Task: estimate the r²SCAN+rVV10 result for Sr2In2Bi2Sb (C2/m).
Answer: shear modulus 14.6 GPa, Young's modulus 38.3 GPa, Poisson ratio 0.31, density 6.76 g/cm³, hydrostatic bulk modulus 32.9 GPa and universal anisotropy index 2.9

Q: What does r²SCAN shifted to the HSE06 gap give for rutile GeO2?
A: The refractive index at long wavelengths is 1.92, the electronic permittivity is 3.67, the refractive index at 589 nm is 1.94, the birefringence at long wavelengths is 0.077, the birefringence at 589 nm is 0.075 and the Abbe number is 51.
As measured, it has a refractive index of 2.05 (tetragonal, rutile) and an electronic permittivity of 4.1 (in the basal plane). As measured, GeO2 (hexagonal, P3121) has a size of the birefringence of 0.04.

Q: What does DFT (r2SCAN) give for triclinic K2ZrO2(O2) (P-1)?
A: The density is 3.30 g/cm³, the energy above competing phases is 40 meV/atom and the cohesive energy is 4.99 eV/atom.

Q: What does DFT (r2SCAN) give for RuSi4P4 (P1)?
A: The volume is 16.8 Å³/atom.

Q: What does HSE06 + SOC give for cubic ZnRh2Se4 (Fd-3m)?
A: The undoped Seebeck coefficient (600 K) is -757 μV/K and the undoped Seebeck coefficient (900 K) is -531 μV/K.

Q: What does DFT (r2SCAN) give for Cd2Si2SbAs3 (C2)?
A: The lattice thermal conductivity along a at 300 K by the Boltzmann equation in r2SCAN is 5.67 W/(m K), the lattice thermal conductivity along b at 300 K by the Boltzmann equation in r2SCAN is 5.46 W/(m K), the lattice thermal conductivity along c at 300 K by the Boltzmann equation in r2SCAN is 6.22 W/(m K), the free path beyond which half of the heat is carried at 300 K by the Boltzmann equation in r2SCAN is 217.6 nm, the mean lattice thermal conductivity with one isotope of each element at 300 K by the Boltzmann equation in r2SCAN is 5.78 W/(m K) and the share of the heat-carrying phonons' scattering that is by four-phonon collisions at 300 K by the Boltzmann equation in r2SCAN is 14.0 %.

Q: What does DFT (r2SCAN) give for Li3P7 (P212121)?
A: The mean electron mass is 1.50 m_e.

Task: estimate the DFT (r2SCAN) result for rhombohedral La2Th5O13 (R3m).
Answer: mean electron mass 0.91 m_e